Calculated properties

1. MgGa2Se2Br2 (R-3m), temperature: 300: r2SCAN+rVV10 maximum over directions of the lattice thermal conductivity (LTC) at 300 K using r²SCAN with a dispersion correction 10.4 W m⁻¹ K⁻¹, isotope-pure κ_ph at T = 300 K, averaged over directions (BTE, r2SCAN) 7.33 W m⁻¹ K⁻¹, r2SCAN BTE 4ph share of heat-carrying phonon scattering at T = 300 K 10.0 %, MFP below which phonons contribute 50% of κ_lat at 300 K (r²SCAN, BTE) 38.9 nm, κ_ph,a (300 K, r2SCAN BTE) 10.35 W m⁻¹ K⁻¹, lattice thermal conductivity along the b axis at 300 K (BTE, r2SCAN) 10.35 W m⁻¹ K⁻¹
2. β-InSe (P63/mmc), temperature: 300: r2SCAN+rVV10 maximum over directions of the lattice thermal conductivity (LTC) at 300 K using r²SCAN with a dispersion correction 12.0 W m⁻¹ K⁻¹, isotope-pure κ_ph at T = 300 K, averaged over directions (BTE, r2SCAN) 8.75 W m⁻¹ K⁻¹, r2SCAN BTE 4ph share of heat-carrying phonon scattering at T = 300 K 16.6 %, MFP below which phonons contribute 50% of κ_lat at 300 K (r²SCAN, BTE) 98.9 nm, κ_ph,a (300 K, r2SCAN BTE) 12.04 W m⁻¹ K⁻¹, lattice thermal conductivity along the b axis at 300 K (BTE, r2SCAN) 12.04 W m⁻¹ K⁻¹; vs measured: InSe (R3m): thermal conductivity 8.5 W/(m K) (in the basal plane, 295 K, beam-offset time-domain thermoreflectance)